According to r2SCAN, CuPt2Fe (P4/mmm, #123) has a net spin moment of 0.00 Bohr magnetons per atom.

According to r2SCAN, AuPtSr2 (Amm2, #38) has an intensity reflection coefficient at 450 nm of 42 %, an intensity reflection coefficient at 550 nm of 45 %, an intensity reflection coefficient at 633 nm of 41 % and an intensity reflection coefficient at 650 nm of 41 %.

According to r2SCAN, L12 Ga3Sc (Pm-3m, #221) has a Sc 3d orbital occupancy per atom of 2.1, a band center ε_3d − E_F of occupied Sc states of -2.31 eV, a Ga 4s orbital occupancy per atom of 1.1, a band center ε_4s − E_F of occupied Ga states of -6.48 eV, a Ga 4p orbital occupancy per atom of 2.1 and a band center ε_4p − E_F of occupied Ga states of -3.89 eV.

At the r2SCAN+rVV10 level, ordered Mg0.25Cd0.75Br2 (R-3m, #166) shows a layer thickness z_max − z_min from atomic coordinates of 3.16 Å, a single-layer strain on separation from the parent crystal of 0.0 %, a repeat distance per layer in the bulk of 6.29 Å and a nearest atom-pair distance across the interlayer gap of 3.87 Å.

At the r2SCAN level, SrCaSi (Pnma) shows a linear strain along a (%) per 1% increase in volume of 0.39, a percent change in lattice parameter b per 1% change in volume of 0.28 and a Δc/c (%) per 1% ΔV/V of 0.33.

According to r2SCAN shifted to the HSE06 gap + spin-orbit coupling, TeSeI2 (Cm, #8) has a n at 589 nm along the indicatrix axis 53° from the crystallographic c axis of 3.37, a n (E ∥ b, λ = 589 nm) of 3.96 and an index of refraction at 589 nm along a principal axis tilted 30° from a of 5.22.

According to PET-OMat-S+D3(BJ) (machine-learned potential), strontium trisulfide (Aea2, #41) (remark: without LO-TO splitting) has a highest phonon wavenumber at q = 0 (without LO–TO splitting) of 465 cm-1.

According to r2SCAN, MgRb2H4 (Pnma, #62) has a modulus of elasticity in shear of 7.3 GPa, an elastic modulus (E) of 18.6 GPa, a Poisson's ratio of 0.27, a crystal density of 2.31 g/cm^3, a B of 13.6 GPa and a universal anisotropy factor A_U of 1.6.

According to r2SCAN+U, CrOF (P21/c, #14) has a maximum spin moment within an atomic sphere of 2.34 Bohr magnetons and an energy of the lowest competing magnetic order relative to the lowest altermagnetic order of -8.3 meV per magnetic atom.

According to r2SCAN+rVV10, SrRa5S6 (C2/m, #12) has an energy above the hull (EAH) of 20 meV atom⁻¹, a cohesive energy E_c of 4.70 eV per atom, a crystal density of 5.70 g/cm^3 and a SOC-corrected formation energy of -2.302 eV per atom.

At the r2SCAN+U level, V2Tm2O7 (Fd-3m, #227) (remark: 4f levels left out) shows a calculated energy gap of 0.55 eV.

According to r2SCAN+U, Li2NiCoP2O8 (P21/m, #11) has an energy above the hull (EAH) of 0.0 meV atom⁻¹ and a crystal density of 3.82 g/cm^3.

According to HSE06, YWO4 (Cmmm) (-1% biaxial strain in the (001) plane) (remark: without LO-TO splitting) has a highest phonon wavenumber at q = 0 (without LO–TO splitting) of 843 cm-1.

According to r2SCAN+U, GaV2O5 (C2/c) has a maximum local magnetic moment of 1.42 Bohr magnetons, a magnetization of 0.00 T and an energy gain of the FM state over the most stable alternative spin configuration of -8 meV per magnetic atom.

At the r2SCAN level, ordered MgIn0.75Al0.25 (P4/mmm, #123) shows a product of resistivity and electron mean free path along the least favourable axis of 10.2 ×10⁻¹⁶ Ω m².

According to r2SCAN+rVV10 with HSE06 band edges, a Co_In center in In2TeSe2 (I41md, #109) has an emission linewidth at 300 K for electron capture by the 0 charge state of 0.23 eV.

At the PBEsol level, In2AgNiPd (P3m1, #156) (at 8 gigapascals) shows a basal-plane resistivity due to electron-phonon scattering at 300 K of 7.465 μΩ-cm, an e-ph resistivity at 300 K (I ∥ c) of 13.77 μΩ-cm, an electron-phonon coupling constant λ of 0.336 and an electron mean free path at 300 K of 11.21 nm.

According to PET-OMat-S+D3(BJ) (machine-learned potential), zirconium disulphide (P63mc, #186) ([11-20] axis strained by +3%, remaining dimensions unchanged) has a lowest zone-centre optic mode frequency (negative when imaginary) of 24.27 cm-1.

According to r2SCAN + spin-orbit coupling, VFeNiSi (F-43m) has an orbital moment μ_L of V for b-axis magnetisation of -0.003 Bohr magnetons, an orbital moment μ_L of Ni for b-axis magnetisation of 0.017 Bohr magnetons and a m_L(V) with spins along the a direction of -0.003 Bohr magnetons.

According to r2SCAN, NdCoGe (P4/nmm) has an intensity reflection coefficient at 450 nm of 41 %, an intensity reflection coefficient at 550 nm of 40 %, an intensity reflection coefficient at 633 nm of 44 % and an intensity reflection coefficient at 650 nm of 45 %.

At the r2SCAN+rVV10 level, CaBa2As2 (P21/c, #14) shows a V_zz(Ca) of 1.19 ×10²¹ V/m², a Ca-site field-gradient asymmetry parameter of 0.30, a Ca quadrupolar coupling magnitude of 1.17 MHz and a position of the highest-frequency peak in the calcium NQR spectrum of 0.249 MHz.

At the PET-OMat (a learned potential that was trained on PBE), at its own relaxed structure and not DFT's level, β-FeB (Pnma) shows a V/N of 8.0 Å^3/atom. Experimentally, it has a volume of 8.23 Å³/atom (300 K, diffraction).

According to r2SCAN, TlTaO4 (P2/c) has a V/N of 12.9 Å^3/atom.

At the r2SCAN level, Al3AgCa (I4mm, #107) shows a calculated energy gap of 0.00 eV.